rocksalt HfN, at 5 GPa | DFT (PBEsol) | volume 11.2 Å³ per atom [measured: HfN (Fm-3m) at ambient pressure: volume 11.53 Å³/atom (diffraction)]
intermetallic ZrNb7 (space group No. 229) | DFT (r2SCAN) | enthalpy of formation 0.06 eV atom⁻¹
cesium bismuth fluoride CsBiF6 (space group No. 63) | DFT (PBE) | enthalpy of formation -2.21 eV atom⁻¹
fcc La | DFT (r2SCAN) | volume 36.7 Å³ per atom [measured: volume 37.30 Å³/atom (diffraction)]
intermetallic Li2RhGa (space group No. 216) | optB88-vdW | theoretical bandgap 0.00 eV
anion-first AlInAs2/Al3GaAs2Sb2 interface with Al3GaAs2Sb2 under −2% strain | DFT (PBEsol) | unsigned barrier strain 1.54 %
intermetallic LiHg (space group No. 221), on the lattice of LiAg | DFT (PBEsol) | density of states N(E) averaged over approximately EF ± 0.2 eV 0.259 states/eV per atom | Fermi velocity averaged over the Fermi surface 13.35 10⁵ m/s
PtS2 (space group Fd-3m) | r2SCAN+rVV10 | density ρ 7.04 g cm⁻³ | signed distance to the hull of all other phases (positive above) 12 meV/atom | cohesion energy 4.52 eV atom⁻¹ [measured: PtS2 (P-3m1): density 7.66 g/cm³ (298 K), cohesive energy 4.25 eV per atom (heats of formation)]
ThPt (space group Pnma) | DFT (PBE) | density ρ 14.36 g cm⁻³ | signed distance to the hull of all other phases (positive above) 10 meV/atom | cohesion energy 7.11 eV atom⁻¹ | D(EF) 0.89 per eV per atom
α-Mg3Sb2, -1% uniaxial strain along [11-20] | DFT (PBEsol) | lowest zone-center optical phonon frequency (negative if imaginary) 75.30 1/cm
intermetallic ZrPt3 (space group No. 194) | DFT (PBE) | density ρ 16.93 g cm⁻³ | signed distance to the hull of all other phases (positive above) 20 meV/atom | cohesion energy 6.73 eV atom⁻¹ | D(EF) 0.19 per eV per atom
potassium copper telluride KCuTe (space group No. 129) | DFT (r2SCAN) | density ρ 4.69 g cm⁻³ | cohesion energy 2.96 eV atom⁻¹